Calculated properties

HSE06 hybrid DFT run on CdZnAsBr (R3m) finished: calculated bandgap = 0.37 eV
HSE06 hybrid DFT run on K2LaYO4 (#10), [010], [001] shear strain component = +3.38% finished: calculated bandgap = 5.08 eV
HSEsol run on SrMgZn2F8 (Cmmm), (010) surface, 3.5 Å film finished: calculated bandgap = 5.72 eV
HSE06 hybrid DFT run on Na2SiSO6 (#146) finished: calculated bandgap = 6.23 eV
HSE06 hybrid DFT run on Pb3SnTe4 (P4/mmm) (remark: without spin-orbit coupling) finished: calculated bandgap = 0.65 eV
GW (G0W0@r2SCAN) run on KRb3Li4Te4 (#42) finished: calculated bandgap = 3.81 eV
HSE06 hybrid DFT run on Tl2NbOF5 (#107) finished: calculated bandgap = 4.79 eV
r2SCAN50 run on C18H10Cl2O2S2 (#2), 3 GPa finished: calculated bandgap = 4.18 eV [expt.: C18H10Cl2O2S2 (P-1) at ambient pressure: optical gap 2.08 eV (295 K, optical spectroscopy)]
HSE06 hybrid DFT run on Li3Mg5SnAs3 (#160) finished: calculated bandgap = 0.29 eV
revTPSS run on W2C (#129) finished: calculated bandgap = 0.00 eV [expt.: W2C (orthorhombic, Pbcn): band gap 0 eV (metallic, no gap)]
r2SCAN meta-GGA run on CaSn (Cmcm) finished: calculated bandgap = 0.00 eV
DD-RSH-CAM run on Mg2HgZn5Se8 (P3m1), -1.5% uniaxial strain along [11-20] finished: calculated bandgap = 1.98 eV